Computed values

compound, space group, system, functional, remark, result, lab value
KLi(NO3)2, P-4, -, DFT-r2SCAN, -, V/N 14.4 Å³ per atom, -
Zn, -, "(10-10) film, about 11 Å thick, with In for the outermost Zn", rev-vdW-DF2, -, density of states N(E) averaged over approximately EF ± 0.2 eV 0.345 states/eV per atom, -
TcAsP3, P-1, -, DFT-HSE06, -, theoretical band gap Eg 1.10 eV, -
CrPt3, No. 223, -, DFT-PBE, -, V/N 15.6 Å³ per atom, CrPt3 (Pm-3m): volume = 14.52 Å³/atom (diffraction)
MoSSe, -, "sheet, two layers, parallel, Se over Mo", PET-OMAD-S+D3(BJ) (machine-learned potential), -, interlayer binding energy of the bilayer 0.869 J/m2, -
LaAlN2, No. 129, -, DFT-r2SCAN, -, V/N 13.2 Å³ per atom, -
LiSbSBr2, No. 63, -, r²SCAN+rVV10, -, theoretical lowest direct bandgap 1.94 eV, -
LiCa3, No. 221, -, DFT-PBEsol, -, E_f 0.06 eV/atom, -
LaGaTe3, No. 156, "nanosheet, 1 layer", PBE+D3(BJ), -, cleaving energy 0.47 J/m2, -
LuTaO4, P4/nbm, -, DFT-r2SCAN, -, mass per unit volume 9.97 g cm⁻³; cohesive energy Ec 7.45 eV/atom, LuTaO4 (phase not stated): density = 9.75 g/cm³
CaMg4ZnP4, No. 156, start: r²SCAN, GW (G0W0 from r²SCAN), -, theoretical band gap Eg 2.37 eV, -
BaGe2, No. 63, -, DFT-r2SCAN, -, V/N 29.0 Å³ per atom, BaGe2 (I41/amd): volume = 27.93 Å³/atom (diffraction)
MoSeTe, No. 186, -, PET-OMAD-S+D3(BJ) (machine-learned potential), -, incompressibility 84 GPa, -
PrOs4B4, No. 86, H_i defect, DFT-r2SCAN, 4f moments left out, H binding energy (one added atom) -0.18 eV; excess volume of the cell with one added H atom over the pristine cell 2.1 Å³; total magnetic moment of the cell with one extra H atom relative to the pristine cell 0.00 μ_B, -
fluorite-type CoSi2, No. 225, +1% uniaxial strain along [110], DFT-r2SCAN, without LO-TO splitting, highest phonon wavenumber at q = 0 (without LO–TO splitting) 348 cm⁻¹, -
LiFeF4, No. 36, -, r²SCAN+U, -, maximum atomic magnetic moment μ_max 3.91 μ_B; μ_0M_s 0.00 T; energetic preference for ferromagnetism over the lowest-lying alternative ordering -55.1 meV per magnetic atom, -
BeZnSeTe, R3m, -2% biaxial strain in the (0001) plane, PET-MAD-S 1.6 (machine-learned potential), -, strain energy per atom 7.561 meV atom⁻¹; mean in-plane stress (negative in compression) -2.792 GPa, -
Ti2VMo, No. 216, -, DFT-PBE, -, mass per unit volume 6.47 g cm⁻³; E_compound − E_competing phases 61 meV atom⁻¹; cohesive energy Ec 5.55 eV/atom; density of states at the Fermi level 2.05 per eV per atom, -
Ca3PCl3 perovskite, -, -, GW (G0W0 from PBEsol), -, theoretical band gap Eg 3.38 eV, -
CaLaW4Si4C2, No. 123, no spin, DFT-r2SCAN, -, V/N 16.1 Å³ per atom, -
MnSbSe2I, No. 12, -, r²SCAN+rVV10, -, mass per unit volume 5.68 g cm⁻³; E_compound − E_competing phases -2 meV atom⁻¹; cohesive energy Ec 3.22 eV/atom, -
ZnSnO2, I4mm, -, PBE+D3(BJ), -, theoretical direct band gap 1.266 eV, -
hexagonal WC, -, -1.2% uniaxial strain along [0001], MACE-MPA-0 (machine-learned potential), -, V/N 10.2 Å³ per atom, unstrained WC (P-6m2): volume = 10.32 Å³/atom (diffraction)
BaAlGe, No. 187, -, DFT-r2SCAN, -, incompressibility 48 GPa, -
Ag3VO4, No. 122, -, DFT-r2SCAN, -, E_f -1.19 eV/atom, -
Li2Pt(OH)6, R3, -, r²SCAN+rVV10, -, net magnetization 0.00 μ_B/atom, -
LaSc2LuO6, No. 146, -, r²SCAN+D3(BJ)-ATM, -, lowest ω_opt(Γ) (< 0 if imaginary) 110.8 cm⁻¹, -
CoBO3, R-3c, -, DFT-HSE06, -, HSE06 bulk modulus 249 GPa; shear modulus calculated with the HSE06 hybrid functional 168 GPa; Young's modulus E from the HSE06 hybrid functional 411 GPa, -
LiBiO3, No. 161, -, DFT-HSE06, -, theoretical lowest direct bandgap 2.01 eV, LiBiO3 (Pccn): optical gap = 1.8 eV (diffuse reflectance)
rutile-type RhO2, -, -, DFT (LDA), -, theoretical band gap Eg 0.00 eV, -
CrAsO3, No. 148, -, r²SCAN+U, -, net magnetization 0.00 μ_B/atom, -
Al3VO6, No. 146, -, DFT-PBE, -, net magnetization 0.00 μ_B/atom, -